DFT results

## SrSeBr (Cmce)
r2SCAN+rVV10 results
field gradient Vzz (Br): 3.12 ×10²¹ V/m²
field gradient's asymmetry (Br): 0.57
quadrupole coupling size (Br): 23.3 MHz
highest NQR line (Br): 12.3 MHz

## YScP2 (P4/mmm)
DFT (r2SCAN) results
states at the Fermi level per eV per atom of its element (Y 4d): 0.089
states at the Fermi level per eV per atom of its element (Sc 3d): 0.10
states at the Fermi level per eV per atom of its element (P 3p): 0.076

## NiAu2Te2 (Ibam)
DFT (r2SCAN) results
states at the Fermi level: 0.61 per eV per atom

## Bi2MgCrO6 (P-1)
hybrid DFT (HSE06) results
sizes of the largest moments within atomic spheres (Cr): 1.70 μB

## HfPN3 (C2/c)
DFT (r2SCAN) results
electron density of states mass: 2.0 m_e
effective density of conduction states at 300 K: 7.1e+19 per cm³
distance to the next conduction band: 0.23 eV
hole mass: 1.4 m_e
hole density of states mass: 1.7 m_e
effective density of valence states at 300 K: 5.5e+19 per cm³

## FrTlNiF6 (Imma)
r2SCAN+U results
remark: has imaginary modes
most imaginary phonon frequency: -25 cm-1
highest phonon frequency: 554 cm-1
highest longitudinal phonon frequency at gamma: 544 cm-1

## Ti6TaMo2 (C2/m)
DFT (r2SCAN) results
bulk modulus: 142 GPa

## lanthanum iron arsenide oxide (P4/nmm)
DFT (r2SCAN) results
bulk modulus: 82 GPa
lab value: bulk modulus 100 GPa (powder)

## tetragonal YOF (P4/nmm)
DFT (r2SCAN) results
vibrational free energy (50 K): 55 meV/atom
vibrational free energy (100 K): 54 meV/atom
vibrational free energy (200 K): 44 meV/atom
vibrational free energy (298 K): 25 meV/atom
vibrational free energy (600 K): -69 meV/atom
vibrational free energy (1000 K): -252 meV/atom

## Ti3CoN (Cmcm)
DFT (r2SCAN) results
field gradient Vzz (Co): 5.71 ×10²¹ V/m²
field gradient's asymmetry (Co): 0.80
quadrupole coupling size (Co): 58.0 MHz
highest NQR line (Co): 11.6 MHz
field gradient Vzz (N): -0.38 ×10²¹ V/m²
field gradient's asymmetry (N): 0.61

## MgCu2Zn2 (R-3m)
DFT (r2SCAN) results
colour CIELAB (L*): 81
colour CIELAB (a*): -2
colour CIELAB (b*): -2
colour CIELAB (C*): 3

## CsNa3PbO4 (P-1)
DFT (r2SCAN) results
calculated band gap: 2.06 eV

## Ca2Rh4InSn3 (P-4m2)
DFT (r2SCAN) results
electrons per atom (filled shells, Rh 4d): 8.6
band centre from the Fermi level (filled shells, Rh 4d): -2.36 eV
electrons per atom (filled shells, In 5s): 1.2
band centre from the Fermi level (filled shells, In 5s): -5.99 eV
electrons per atom (filled shells, In 5p): 2.1
band centre from the Fermi level (filled shells, In 5p): -3.30 eV

## AgSbSe (Pnma)
DFT-PBEsol results
lowest optical phonon at the zone centre (negative if imaginary): 16.60 cm⁻¹

## CaVF4 (I41md)
r2SCAN+U results
electrons per atom (filled shells, V 3d): 3.4
band centre from the valence band top (filled shells, V 3d): -0.87 eV
electrons per atom (filled shells, F 2p): 5.7
band centre from the valence band top (filled shells, F 2p): -6.25 eV

## CrRh2Cu (P4/mmm)
DFT (r2SCAN) results
plasma frequency: 4.14 eV
rms Fermi velocity: 3.23 ×10⁵ m/s
resistivity times mean free path: 10.4 ×10⁻¹⁶ Ω m²
lowest plasma frequency: 2.99 eV
highest plasma frequency: 4.61 eV
resistivity times mean free path along best axis: 8.47 ×10⁻¹⁶ Ω m²

## Al5Sb3Te3 (Cm), (111) slab
DFT (r2SCAN) results
remark: may be polar
surface energy: 0.60 J/m²

## NaCl-type barium telluride, small hole polaron
r2SCAN+rVV10 results
remark: no self-trapped carrier was found
trapping energy: 0.00 eV

## Ba2MgB2S6 (C2/m)
DFT (r2SCAN) results
elastic constant (C44): 4.9 GPa
elastic constant (C55): 13.1 GPa
elastic constant (C66): 33.4 GPa
elastic constant (C15): 3.2 GPa
elastic constant (C25): -0.4 GPa
elastic constant (C35): -3.1 GPa

## Mg2Rh (I4/mmm)
r2SCAN+rVV10 results
volume: 16.7 Å³ per atom

## Ni3Cr10O18 (P-3)
r2SCAN+U results
elastic constant (C11): 353 GPa
elastic constant (C12): 142 GPa
elastic constant (C13): 155 GPa
elastic constant (C33): 383 GPa
elastic constant (C44): 128 GPa
elastic constant (C14): -9.2 GPa

## AgTaWMo (Pm)
hybrid DFT (HSE06) results
density of states within about 0.2 eV of the Fermi level: 0.652 states/eV per atom
mean Fermi velocity: 3.990 10⁵ m/s

## scandium aluminate (R-3), holes
r2SCAN with spin–orbit coupling results
Seebeck coefficient at 300 K (doping 1e+18 per cm³): 809 μV/K
Seebeck coefficient at 300 K (doping 1e+19 per cm³): 610 μV/K
Seebeck coefficient at 300 K (doping 1e+20 per cm³): 413 μV/K
Seebeck coefficient at 300 K (doping 1e+21 per cm³): 219 μV/K

## Mg2(PO4)Cl (Pna21)
DFT (r2SCAN) results
electron mass (along b): 0.43 m_e
electron mass (along c): 0.43 m_e
electron mass (along a): 0.45 m_e

## Hf2Pd2InBi (I-42d)
DFT (r2SCAN) results
volume: 21.7 Å³ per atom

## Rb3Ce2InSe6 (C2/m)
r2SCAN+rVV10 results
electron density of states mass: 2.1 m_e
effective density of conduction states at 300 K: 7.7e+19 per cm³
distance to the next conduction band of its spin: 0.58 eV
distance to the conduction bottom of the other spin: 0.05 eV
hole density of states mass: 15 m_e
effective density of valence states at 300 K: 1.5e+21 per cm³

## Ba3Pt2Zn2As4 (P-3m1)
r2SCAN+rVV10 results
bulk modulus: 71 GPa

## SrPdCu (P-6m2)
DFT (r2SCAN) results
states at the Fermi level: 0.33 per eV per atom

## KBr2 (C2/m), +4.5% biaxial strain in the (100) plane
PBE0-1/3 results
lowest optical phonon at the zone centre (negative if imaginary): 25.90 cm⁻¹

## BiInO3–LaScO3 heterointerface, pseudomorphic on BiInO3(001)
a dielectric-dependent hybrid with spin–orbit coupling results
remark: this method failed a lab check: barrier for electrons
electron barrier from the first layer into the second: 1.799 eV

## La3Mg4Ge4 (Immm)
DFT (r2SCAN) results
resistivity times mean free path along worst axis: 119 ×10⁻¹⁶ Ω m²
spin polarisation of current: 59 %

## Na4Rh3IrSe8 (R-3m)
DFT (r2SCAN) results
energy above hull: 22 meV/atom
cohesive energy: 3.80 eV/atom
density: 6.23 g/cm³
formation energy with spin-orbit coupling: -0.804 eV/atom